First-principles data

r²SCAN predicts that Cs$_2$Cu$_2$Si$_8$O$_{19}$ [P2$_1$/m] (remark: has imaginary modes; without LO-TO splitting) has a maximum zone-center phonon frequency (no LO-TO splitting) of 1230 cm⁻¹.

PBEsol predicts that Ti$_2$Se [P6$_3$/mmc] (-3.6% biaxial strain in the (0001) plane) (remark: without LO-TO splitting) has a maximum zone-center phonon frequency (no LO-TO splitting) of 335 cm⁻¹.

HSE06 predicts that Mg$_5$RhCu [P4/mmm] (remark: without LO-TO splitting) has a maximum zone-center phonon frequency (no LO-TO splitting) of 311 cm⁻¹.

PET-OMAD-S (machine-learned potential) gives BaRu2AsP [I4mm] (remark: without LO-TO splitting) a maximum zone-center phonon frequency (no LO-TO splitting) of 364 cm⁻¹.

HSE06 predicts that δ-Al3Ni2 [P-3m1] (+1.5% shear strain between [0001] and [11-20]) (remark: without LO-TO splitting) has a maximum zone-center phonon frequency (no LO-TO splitting) of 378 cm⁻¹.

SevenNet-l3i5 (machine-learned potential) predicts that SrFe$_2$S$_4$ [I4/m] (on the lattice of BaFe2S4) (remark: without LO-TO splitting) has a maximum zone-center phonon frequency (no LO-TO splitting) of 439 cm⁻¹.

r2SCAN+rVV10 predicts that SiSeS [Cmmm] (remark: without LO-TO splitting) has a maximum zone-center phonon frequency (no LO-TO splitting) of 597 cm⁻¹.

PET-MAD-S 1.6 (machine-learned potential) gives Ga$_2$AlSbSe$_3$ [Cm] (remark: without LO-TO splitting) a maximum zone-center phonon frequency (no LO-TO splitting) of 401 cm⁻¹.

rVV10 predicts that InSbS [C2/m] (remark: without LO-TO splitting) has a maximum zone-center phonon frequency (no LO-TO splitting) of 254 cm⁻¹.

r²SCAN gives Zn$_2$(BO$_3$)(OH) [P2$_1$] (remark: without LO-TO splitting) a maximum zone-center phonon frequency (no LO-TO splitting) of 3545 cm⁻¹.

r2SCAN+U predicts that IrV$_3$O$_9$ [C2/c] (remark: without LO-TO splitting) has a maximum zone-center phonon frequency (no LO-TO splitting) of 966 cm⁻¹.

SG4 predicts that AlP [P42/mnm] (-3% biaxial strain in the (100) plane) (remark: without LO-TO splitting) has a maximum zone-center phonon frequency (no LO-TO splitting) of 475 cm⁻¹.

rev-vdW-DF2 gives TaWS$_2$Te$_2$ [P3m1] (remark: without LO-TO splitting) a maximum zone-center phonon frequency (no LO-TO splitting) of 369 cm⁻¹.

rVV10 gives MgTe [R$\bar{3}$m] (remark: without LO-TO splitting) a maximum zone-center phonon frequency (no LO-TO splitting) of 245 cm⁻¹.

PBEsol gives MnCo2Sn3 [Cmmm] (-1% biaxial strain in the (100) plane) (remark: without LO-TO splitting) a maximum zone-center phonon frequency (no LO-TO splitting) of 280 cm⁻¹.

r²SCAN gives Heusler LuPd$_2$Sn (+1.5% shear strain between [001] and [110]) (remark: without LO-TO splitting) a maximum zone-center phonon frequency (no LO-TO splitting) of 141 cm⁻¹.

PBEsol gives Ba$_2$CdTeO$_6$ [R$\bar{3}$] (+3.6% biaxial strain in the (0001) plane) (remark: without LO-TO splitting) a maximum zone-center phonon frequency (no LO-TO splitting) of 642 cm⁻¹. As measured, unstrained Ba2CdTeO6 (Fm-3m) has a highest zone-centre phonon of 745 cm⁻¹ (powder, Raman).

PET-OMat-S (machine-learned potential) predicts that Fe$_9$Ge [C2/m] (at 20 GPa) (remark: without LO-TO splitting) has a maximum zone-center phonon frequency (no LO-TO splitting) of 380 cm⁻¹.

r2SCANh gives Ba2Pb2Ti3GeO12 [R3m] (remark: without LO-TO splitting) a maximum zone-center phonon frequency (no LO-TO splitting) of 803 cm⁻¹.

PBEsol predicts that CoPdCu$_2$In [P3m1] (remark: not the ground state; without LO-TO splitting) has a maximum zone-center phonon frequency (no LO-TO splitting) of 266 cm⁻¹.

PBEsol gives NaSbO$_2$ [C2/c] (remark: doubtful: it relaxed to a cell whose proportions differ from the given one's by over 8%; without LO-TO splitting) a maximum zone-center phonon frequency (no LO-TO splitting) of 571 cm⁻¹.

PBEsol predicts that T′-La$_2$CuO$_4$ [I4/mmm] (+3% biaxial strain in the (110) plane, other dimensions held) (remark: without LO-TO splitting) has a maximum zone-center phonon frequency (no LO-TO splitting) of 458 cm⁻¹. In the lab, unstrained La2CuO4 (Cmce) shows a highest zone-centre phonon of 684 cm⁻¹ (10 K, infrared reflectance with Kramers-Kronig analysis).

PBEsol gives ordered InAs$_{0.4}$Sb$_{0.6}$ [Imm2] (-3% biaxial strain in the (001) plane) (remark: without LO-TO splitting) a maximum zone-center phonon frequency (no LO-TO splitting) of 216 cm⁻¹.

PBEsol gives Zr3C2 [R-3c] (remark: without LO-TO splitting) a maximum zone-center phonon frequency (no LO-TO splitting) of 579 cm⁻¹.